DFT results

Task: estimate the r2SCAN+U result for MoTlLiF6 in C2.
Answer: effective electron mass at 4° to the [101] direction 4.8 m_0

Task: estimate the r2SCAN+rVV10 result for C12H9Cl2CuN3S in Cc.
Answer: minimum hydrogen–chlorine bond distance d_min 2.22 angstrom and minimum copper–chlorine bond distance d_min 2.23 angstrom

Q: What does r²SCAN give for AlPSe4 in P-42c?
A: The NLO coefficient d_powder is 24.0 pm/V, the largest nonlinear optical coefficient d with fundamental and second harmonic polarised in the same direction is 32.8 pm/V and the Miller δ is 0.280 pm/V.

Q: What does r²SCAN give for Hf6N in P-31m?
A: The rms vibrational amplitude of hafnium along a single axis at T = 0 K is 0.030 angstrom and the rms vibrational amplitude of nitrogen along a single axis at T = 0 K is 0.052 angstrom.

Q: What does r²SCAN give for BaCaSe2O8 in R-3?
A: The unsigned quadrupole coupling constant (QCC) of Ca is 0.827 MHz, the frequency of the uppermost Ca NQR line is 0.177 MHz, the selenium electric field gradient (V_zz) is -0.88 ×10²¹ V/m² and the Se-site field-gradient asymmetry parameter is 0.00.

Q: What does r²SCAN give for AlPbAtO6 in P312?
A: The m_e* (∥ ab) is 0.57 m_0 and the c-axis electron effective mass is 0.34 m_0.

Task: estimate the r²SCAN result for the (111) surface of ScFeC2 in P4/nmm (ending in C over ScC).
Answer: tensile surface stress τ averaged over in-plane directions 1.6 N/m

In experiments on Li2O (Fm-3m), the refractive index is 1.64 (at 590 nm).
Task: estimate the HSE06+BSE result for antifluorite Li2O.
Answer: binding energy of the lowest Q = 0 exciton 0.880 eV and n at 589 nm including e–h interaction 1.755

Q: What does r2SCAN+rVV10 give for tetragonal InGaSb2(100) [zincblende (110)] covered by hexagonal niobium gallium carbide (10-10)?
A: The shortest interatomic distance across the interface is 2.69 angstrom and the interface dipole Δ is -0.18 eV.

Task: estimate the r2SCAN+rVV10 result for amorphous Ge14Se50Te36 (remark: a learned potential made the glass; this method failed its lab check; its conductivities tend to be low).
Answer: Allen–Feldman thermal conductivity κ_AF at 300 K 0.127 W m⁻¹ K⁻¹ and thermal diffusivity D at T = 300 K 0.105 mm²/s

Q: What does r2SCAN+rVV10 give for cubic SiC2N4(110) covered by tetragonal magnesium fluoride (110)?
A: The work of separation (WoS) is 0.139 J/m², the shortest interatomic distance across the interface is 2.19 angstrom and the interface dipole Δ is 2.38 eV.

Q: What does SevenNet-l3i5 (machine-learned potential) give for CuAsS in Pmn21 (remark: without LO-TO splitting)?
A: The highest-frequency Γ mode without LO–TO splitting is 312 cm^-1.

Q: What does r2SCAN+rVV10 with HSE06 band edges give for an O atom occupying a Te lattice site in BaTe3 in P-421m (Wyckoff site 4e at 0.2, 0.7, 0.5, growth conditions giving the lowest defect formation energy) (remark: further charges may be stable)?
A: The formation energy (charge +2, Fermi level at VBM) is 1.10 eV, the formation energy (charge 0, Fermi level at VBM) is 1.45 eV, the formation energy (charge -1, Fermi level at VBM) is 2.69 eV and the formation energy (charge -2, Fermi level at VBM) is 3.66 eV.

Q: What does r2SCAN+rVV10 give for a dilute Si solute in black P in Cmce (remark: it replaces P)?
A: The enthalpy of solution from the pure element is 0.69 eV, the enthalpy of solution at saturation is 1.21 eV and the ΔV on adding the solute is 0.2 Å³ per solute atom.

Q: What does r²SCAN give for Mn3Ba2Sb2O2 in I4/mmm?
A: The rigidity modulus is 36.7 GPa, the elastic modulus is 89.9 GPa, the ν is 0.23, the density is 6.02 g/cc, the K is 53.4 GPa and the universal anisotropic index is 0.40.

Q: What does r²SCAN give for MgRuSi2 in Cmcm?
A: The CIE 1976 lightness is 72, the CIE 1976 a* coordinate is 1, the CIE b* is -3 and the CIELAB chroma C* is 3.

Task: estimate the HSE result for CdSr2Sb2 in Cmc21.
Answer: lowest zone-centre optic mode frequency (negative when imaginary) 52.25 cm^-1

Q: What does r2SCAN+rVV10+SOC give for a Ga atom occupying a Hg lattice site (site 2 of 2) in ordered Cd0.25Hg0.75Te in P-4m2 (substituted fraction x = 1/12) (remark: doubtful: it includes the strain energy of another functional's geometry)?
A: The substitutional energy is 0.28 eV.

Q: What does HSE give for Hg8CuAs8P7 in Cm?
A: The theoretical electronic band gap is 0.00 eV.

Task: estimate the r²SCAN result for IrV3O9 in C2/c.
Answer: ΔE_f -2.16 eV/atom

Task: estimate the GGA-PBEsol result for NbAgRb2O4 in I-42m (same cell size and shape as Rb2KNbO4).
Answer: lowest zone-centre optic mode frequency (negative when imaginary) -104.2 cm^-1

Q: What does r2SCAN+rVV10 shifted to the HSE06 gap give for C8H16CdCl4N6 in P-1?
A: The direct optical absorption onset E_onset at 1 μm⁻¹ is 5.15 eV, the theoretical absorption edge offset above E_g is 0.26 eV, the direct optical absorption onset E_onset at 10 μm⁻¹ is 6.63 eV, the direct-transition absorption coefficient α(589 nm) is 0.00 per μm and the photovoltaic efficiency limit of a 0.5 μm film from direct optical transitions is 0.0 %.

Task: estimate the r2SCAN+rVV10 result for amorphous B55C45 at 1.719 g/cm³ (remark: a learned potential made the glass).
Answer: isochoric specific heat capacity from harmonic phonons at 100 K 0.201 J/g·K, isochoric specific heat capacity from harmonic phonons at 150 K 0.408 J/g·K, isochoric specific heat capacity from harmonic phonons at 200 K 0.630 J/g·K, isochoric specific heat capacity from harmonic phonons at 250 K 0.842 J/g·K, isochoric specific heat capacity from harmonic phonons at 300 K 1.03 J/g·K and isochoric specific heat capacity from harmonic phonons at 400 K 1.34 J/g·K

Experimentally, NbInO4 (P2/c) at ambient pressure has a volume of 11.96 Å³/atom (diffraction).
Task: estimate the r2SCAN+D3(BJ) result for NbInO4 in P2/c (at 8 gigapascals).
Answer: mean atomic volume 11.5 A^3/atom